DFT results

Within PET-OMat-S (machine-learned potential), CsInC2S6 (R-3) (remark: without LO-TO splitting) is found to have a maximum zone-center phonon frequency (no LO-TO splitting) of 864 cm⁻¹.

Within GW (G0W0 from r2SCAN), GaSe (P-6m2) is found to have a calculated E_gap of 2.18 eV. When GaSe (P-6m2) is measured, the band gap is 2.0 eV (300 K).

Within r2SCAN+rVV10, CdTe3 (C2/c) is found to have a magnetic moment of 0.00 Bohr magnetons per atom.

BaSn2Te3 (P-3m1) was studied in HSE06, where its E_f equals -0.81 eV atom⁻¹.

Within r2SCAN, La4RuCu3 (P4/mmm) is found to have a Vzz(Ru) of 1.59 ×10²¹ V/m², an asymmetry parameter η of the Ru EFG tensor of 0.00, an unsigned quadrupole coupling constant (QCC) of Ru of 17.7 MHz and a highest pure quadrupole resonance frequency of ruthenium of 5.31 MHz.

rock-salt ScAs was studied in r2SCAN+SOC (remark: The undoped crystal's own electrons and holes change the coefficient by 10 μV/K or more up to 10²¹ per cm³ at 300 K, up to 10²¹ at 600 K and up to 10²¹ at 900 K, and the second set's often at heavier doping and lower temperature too. Those values, of which some even have their sign reversed, hang on the overlap, and on giving electrons and holes the same relaxation time. r2SCAN can close a real gap. HSE06 gives these bands no gap), where its intrinsic carrier concentration at room temperature equals 6.6e+20 cm^-3, its intrinsic carrier concentration at 600 K equals 6.8e+20 cm^-3 and its intrinsic carrier concentration at 900 K equals 7.1e+20 cm^-3.

NaLuS2 (R-3m) was studied in r2SCAN, where its n-type DOS effective mass equals 1.4 m_0, its effective density of states for electrons at room temperature equals 4.1e+19 cm^-3, its spacing of the two lowest CBs equals 2.74 eV, its effective mass (holes) equals 0.84 m_0, its m*_DOS,h equals 1.8 m_0 and its VB effective density of states at room temperature equals 5.8e+19 cm^-3.

Cu2ZrGe (Cmcm) was studied in r2SCAN, where its Ge 4p electron count per atom (filled states) equals 3.5 and its centre of gravity of the occupied Ge 4p states with respect to the Fermi energy equals -3.74 eV.

Y4AgAu2 (R-3m) was studied in r2SCAN, where its N(EF) with SOC equals 0.83 per eV per atom.

CdZnSi2P4 (I-4) (for T = 300 K) was studied in r2SCAN, where its phonon thermal conductivity along the a axis equals 16 W/m·K, its κ_lat (b axis) equals 16 W/m·K and its lattice thermal conductivity κl in the c direction equals 15 W/m·K.

V2SnC MAX phase was studied in r2SCAN (remark: metallic, and in good metals electrons carry most of the heat), where its electronic heat conductivity λe at room temperature by the Wiedemann–Franz–Lorenz law equals 29 W/m·K, its bulk-to-shear modulus ratio equals 1.69, its longitudinal elastic wave velocity (vl) equals 5.88 km/s, its transverse sound velocity equals 3.38 km/s, its average elastic wave velocity vm equals 3.76 km/s, its Debye temperature θD equals 469 K and its κL,min equals 1.2 W/m·K.

H at an interstitial site in 2H-YCuO2 was studied in r2SCAN with HSE06 band edges, where its N_unpaired (q = +1) equals 0.00, its N_unpaired (q = 0) equals 1 and its N_unpaired (q = -1) equals 0.00.

Sr6TiO8 (Fm-3m) was studied in r2SCAN, where its energy spacing of the two uppermost valence bands equals 0.00 eV.

Within r2SCAN, La3Co4Zn2 (C2/m) is found to have an E_f of -0.07 eV atom⁻¹.

Zr2NiCu (Pm) was studied in r2SCAN, where its mean atomic volume equals 17.0 Å³/atom.

BiSnSbO6 (P312) was studied in HSE06, where its calculated E_gap equals 3.45 eV. Experimentally, BiSnSbO6 (cubic pyrochlore, Fd-3m) has a band gap of 2.83 eV (powder, UV-vis diffuse reflectance).

Within PBEsol, W3TaB4 (Amm2) (+3% biaxial strain in the (100) plane) is found to have a mean atomic volume of 10.9 Å³/atom.

A (110)-cut slab of BaSrIn (~14 Å thick, outermost Ba replaced by La) was studied in WC, where its average DOS within approximately ±0.2 eV of the Fermi level equals 1.088 states/eV per atom.

La2O2(SO4) (I-42m) was studied in HSE06, where its calculated minimum direct band gap equals 6.79 eV and its bandgap calculated with spin–orbit coupling (SOC) equals 6.73 eV. Measurements on La2O2(SO4) (monoclinic, C2/c) find a band gap of 5.3 eV.

HfZrBiSb (P-6m2) was studied in r2SCAN+rVV10, where its abs. cross section per particle volume (small sphere in water, 400–700 nm) equals 13 μm²/μm³ and its abs. cross section per particle volume (small sphere in water, 700–1350 nm) equals 5.5 μm²/μm³.

Within r2SCAN, La6ZnGe2S14 (P3) is found to have a calculated E_gap of 2.33 eV.

ZrS3 (P21/m) (-2.25% [001] uniaxial strain) was studied in SCAN0, where its calculated direct gap Eg,dir equals 3.009 eV. In the lab, unstrained ZrS3 (ZrSe3 type, P21/m) shows a smallest direct gap of 2.57 eV (single crystal, E perpendicular to b, optical absorption).

Within r2SCAN+rVV10, R3m GeTe(11-20) on I4/mmm Bi2O2Se(103) is found to have an interface separation energy of 0.559 J m-2 and a shortest interfacial contact distance of 1.92 Å.

Ti3AuO (Cmcm) was studied in r2SCAN (remark: metallic, and in good metals electrons carry most of the heat), where its bulk-to-shear modulus ratio equals 2.21, its longitudinal elastic wave velocity (vl) equals 5.80 km/s, its transverse sound velocity equals 3.08 km/s, its average elastic wave velocity vm equals 3.44 km/s, its Debye temperature θD equals 425 K and its κL,min equals 1.1 W/m·K.

Th3P4-type U3As4 was studied in r2SCAN, where its unsigned on-site spin magnetic moment (U, w/ SOC) equals 1.87 μ_B, its unsigned on-site spin magnetic moment (As, w/ SOC) equals 0.15 μ_B and its net μ_spin (SOC) equals 5.68 μB per formula unit.

Free carriers (electrons) in Na2ZnAlF7 (Imma) was studied in r2SCAN+SOC, where its Seebeck coefficient at room temperature and a carrier concentration of 1e+18 cm⁻³ equals -418 μV K⁻¹, its Seebeck coefficient at room temperature and a carrier concentration of 1e+19 cm⁻³ equals -226 μV K⁻¹ and its Seebeck coefficient at room temperature and a carrier concentration of 1e+20 cm⁻³ equals -75 μV K⁻¹.

Within PBEsol, LaAl3O6 (C2/c) is found to have a mean atomic volume of 12.9 Å³/atom.

IrSb (P63/mmc) (+2.4% uniaxial strain along [1-100]) was studied in r2SCAN, where its lowest zone-centre optic mode frequency (negative when imaginary) equals 29.99 cm⁻¹.

Within LDA, chalcopyrite ZnGeP2 (I-42d) (+1% biaxial strain in the (110) plane) is found to have a mean atomic volume of 19.5 Å³/atom. When unstrained ZnGeP2 (I-42d) is measured, the volume is 20.05 Å³/atom (diffraction).

Within r2SCAN, TaCr4Al (F-43m) is found to have a mean atomic volume of 13.1 Å³/atom.

the (001) Ca3Si2O7 surface (P21/c) (O-terminated, with Ca and SiO2 beneath) was studied in r2SCAN, where its occupied surface-state energy relative to the VBM equals 0.62 eV, its depth of empty surface states below the conduction band minimum equals 0.22 eV and its isotropic surface stress f (tensile positive) equals 1.3 N/m.

Within PBEsol, BaCdB2O5 (C2) (fixed BaMgB2O5 cell) is found to have a lowest zone-centre optic mode frequency (negative when imaginary) of 40.83 cm⁻¹, a mean electronic dielectric constant ε∞ of 3.308 and a directionally averaged long-wavelength refractive index of 1.819.